formula; space group; system; experiment; theory; result
ullmannite-type PdSbS; -; -; -; r²SCAN; "transition temperature Tc calculated with μ* set to 0.10 0.00 K; transition temperature Tc calculated with μ* set to 0.16 0.00 K"
C2H6CdCl2N10; P21/c; -; -; r2SCAN+rVV10; density ρ 2.47 g/cc
Ni0.5Mg0.5TiO3; R-3; random alloy; -; r2SCAN+U; average volume per atom 10 A^3/atom
CsS; P-62m; -; CsS (Immm): volume 43.97 Å³/atom (diffraction); PET-OMAD-S (machine-learned potential); average volume per atom 38 A^3/atom
La2ReO5; I4/m; -; -; r²SCAN; "first-order pressure coefficient of the electronic gap -2.1 meV/GPa; computed hydrostatic deformation potential of the gap (dE_g/dlnV) 0.30 eV; computed volume deformation potential of the minimum direct band gap 0.22 eV; K 145 GPa"
TlBS2; R-3m; free holes; -; r2SCAN+SOC; "thermopower S with 1e+18 carriers/cm³ at room temperature 713 μV/K; thermopower S with 1e+19 carriers/cm³ at room temperature 514 μV/K; thermopower S with 1e+20 carriers/cm³ at room temperature 317 μV/K; thermopower S with 1e+21 carriers/cm³ at room temperature 124 μV/K"
Ca2In6Ga; Cmmm; -; -; r²SCAN; E_f -0.3 eV atom⁻¹
junction between Si0.46875Ge0.53125 and Si0.625Ge0.375, strained to Si0.75Ge0.25 (110); -; -; -; HSE06+SOC; "conduction band offset (Si0.625Ge0.375 relative to Si0.46875Ge0.53125) -0.052 eV; valence band offset (Si0.46875Ge0.53125 relative to Si0.625Ge0.375) 0.165 eV; computed energy gap of Si0.46875Ge0.53125 0.836 eV; computed energy gap of Si0.625Ge0.375 0.949 eV"